Calculated properties

CaMg₂Pd₂Sn₂ (R3̄m, #166) by DFT-r2SCAN → first-neighbor distance r(Mg–Pd) 2.72 Å, first-neighbor distance r(Pd–Sn) 2.73 Å, first-neighbor distance r(Ca–Sn) 3.28 Å
D03-ordered triiron aluminide by DFT-PBE → formation energy from the elements -0.19 eV per atom [lab value: formation enthalpy -78 kJ/mol (assessed experimental data)]